Computed values

At the r2SCAN level, rhombohedral Cu6AuZn12 in R-3, no. 148 shows a states at Fermi level with spin-orbit coupling of 0.23 per eV per atom.

In the lab, unstrained PoO2 (Fm-3m) shows a volume of 15.33 Å³/atom (diffraction). According to HISS+SOC, PoO2 in Fm-3m (+1% biaxial strain in the (001) plane) has a volume of 13 Å³/atom.

According to r2SCAN, hexagonal Y2CuAuO4 in P-6m2, no. 187 (at 300 kelvin) has a cubic forces at classical thermal displacements percent of harmonic of 19, a four phonon percent of heat carrying phonons scattering of 12 and a tunnelling percent of conductivity of 1.

At the r2SCAN level, hexagonal CsK2 in P6_3/mmc, no. 194 shows a cohesive energy of 0.80 eV/atom and a density of 1.26 g/cm³.

According to PET-OMat-S+D3(BJ) (machine-learned potential), tetragonal Cs2SCl4Br2 in I4/mmm, no. 139 has a bulk modulus of 14 GPa.

At the r2SCAN level, rhombohedral Ag3In3SnS8 in R-3m, no. 166 shows an electron mass (in the ab plane) of 0.36 m_e and an electron mass (along c) of 0.53 m_e.

According to r2SCAN+rVV10 with HSE06 band edges, the HfS2/GaS vdW heterojunction (remark: this method failed a lab check: barrier for holes) has a hole barrier from the lower sheet into the upper of 0.0489 eV.

According to r2SCAN, orthorhombic Pt2Cu3Zn3 in Pmmm, no. 47 has a states at the Fermi level of 0.30 per eV per atom.

At the r2SCAN level, monoclinic Ca2Ag3Zn in Cm, no. 8 shows a unscreened plasma energy of free electrons of 5.19 eV, a least unscreened plasma energy over polarisations of 4.47 eV, a lowest plasmon of 8.92 eV, a plasmonic quality −ε1/ε2 at 633 nm of 1.0, a sunlight absorbed by an opaque piece of 26 % and a daylight through a 10 nm film of 35 %.

According to r2SCAN+rVV10, monoclinic Tl2PaTe3 in C2/m, no. 12 has an electron effective mass of 6.40 m_e.

At the r2SCAN level, monoclinic TiTa6W2 in C2/m, no. 12 shows a resistivity times mean free path along worst axis of 13.5 ×10⁻¹⁶ Ω m².

According to PBEsol, trigonal Cs2PdF6 in P-3m1, no. 164 has a static dielectric constant of 7.

At the r2SCAN level, tetragonal FeRhPt6 in P4/mmm, no. 123 shows a permittivity at 633 nm (ε1) of -15 and a permittivity at 633 nm (ε2) of 31.

At the r2SCAN level, tetragonal Zr4Cu3 in I4/mmm, no. 139 shows a volume of 18 Å³/atom.

According to LDA, alpha-BeCl2 has an electron effective mass of 0.37 m_e.

According to MS-PBEl, tetragonal CeZrS4 in P4/nmm, no. 129 (superlattice period 2 + 2) has an onset of strong absorption (10 per μm) of 1.306 eV, a reflectance at 589 nm of 35.66 %, a refractive index at 589 nm of 3.050, an extinction coefficient at 589 nm of 1.600, a refractive index at 193 nm of 1.931 and an extinction coefficient at 193 nm of 1.699.

At the r2SCAN+rVV10 level, monoclinic PbGaBrCl4 in C2/m, no. 12 shows a field gradient Vzz (Br) of -18.3 ×10²¹ V/m², a field gradient's asymmetry (Br) of 0.40, a quadrupole coupling size (Br) of 137 MHz and a highest NQR line (Br) of 70.1 MHz.

At the r2SCAN level, BaHo2O4 in Pnma shows a mean Bader charge (Ba) of 1.51 e, a mean Bader charge (Ho) of 2.15 e and a mean Bader charge (O) of -1.45 e.

According to r2SCAN, Mg substituting for Cr (12-fold site) in Cr in Pm-3n (6.25% Mg) (remark: doubtful) has a mean distance from the doped site to its 12 nearest neighbours of 2.606 Å.

At the HSE06 + SOC level, holes in orthorhombic BeSiAsP in I2_12_12_1, no. 24 shows a Seebeck coefficient at 900 K (doping 1e+18 per cm³) of 661 μV/K, a Seebeck coefficient at 900 K (doping 1e+19 per cm³) of 464 μV/K, a Seebeck coefficient at 900 K (doping 1e+20 per cm³) of 273 μV/K and a Seebeck coefficient at 900 K (doping 1e+21 per cm³) of 115 μV/K.

At the N12 level, monoclinic LaIn2BiTe4 in P2/m, no. 10 shows a bulk modulus of 28 GPa.

At the r2SCAN level, TaWB in Cmcm shows a density of 16.12 g/cm³, an energy above competing phases of 204 meV/atom, a cohesive energy of 7.78 eV/atom and a states at Fermi level of 0.22 per eV per atom.

According to r2SCAN, monoclinic HgIr(PO4)2 in C2/m, no. 12 has a field gradient Vzz (P) of -0.89 ×10²¹ V/m².

According to r2SCAN, CaYRh2As2 in P-3m1 has a field gradient Vzz (Rh) of 6.76 ×10²¹ V/m², a field gradient's asymmetry (Rh) of 0.00, a field gradient Vzz (As) of 4.65 ×10²¹ V/m², a field gradient's asymmetry (As) of 0.00, a quadrupole coupling size (As) of 34.9 MHz and a highest NQR line (As) of 17.5 MHz.

At the r2SCAN+U+rVV10 level, Tutton's salt K2Zn(SO4)2·6H2O shows a bulk modulus of 31 GPa.

At the r2SCAN+rVV10 level, monoclinic HfSnSe4 in C2/m, no. 12 shows a resistivity times mean free path along worst axis of 284 ×10⁻¹⁶ Ω m².

At the HSE06 level, monoclinic CsKAuP in P2_1/m, no. 11 (P = 2 GPa) shows a theoretical band gap of 1.3 eV.

At the r2SCAN+D3(BJ)-ATM level, tetragonal Cs2MgI2Cl2 in I4/mmm, no. 139 (-0.75% strain applied along the [100] axis) shows a lowest optical phonon at the zone centre (negative if imaginary) of 37.48 cm⁻¹, a mean electronic relative permittivity of 3.037 and a long-wavelength refractive index (mean over directions) of 1.743.

At the rev-vdW-DF2 level, orthorhombic InBNAs in Amm2, no. 38 shows a hole mass (harmonic mean over directions) of 0.201 m_e, a shear modulus (Hill average) of 20.87 GPa, a Young's modulus (Hill average) of 56.82 GPa, a Poisson's ratio (Hill average) of 0.361 and a longitudinal speed of sound in a polycrystal of 4.622 km/s.

At the r2SCAN+rVV10 level, hexagonal ZnSb in P6_3/mmc, no. 194 shows a magnetic moment of 0.0 μB/atom.

Measurements on InS (Pnnm) find a smallest direct gap of 2.58 eV (orthorhombic, single crystal, 10 K, optical absorption). At the r2SCAN level, orthorhombic InS in Pnnm, no. 58 shows a theoretical least direct gap of 1.92 eV.

According to r2SCAN+U, tetragonal Mn2FeF8 in I-42m, no. 121 has a plasma frequency of 1.37 eV, a rms Fermi velocity of 2.34 ×10⁵ m/s, a resistivity times mean free path of 62.3 ×10⁻¹⁶ Ω m², a lowest plasma frequency of 0.17 eV, a highest plasma frequency of 1.67 eV and a resistivity times mean free path along best axis of 41.8 ×10⁻¹⁶ Ω m².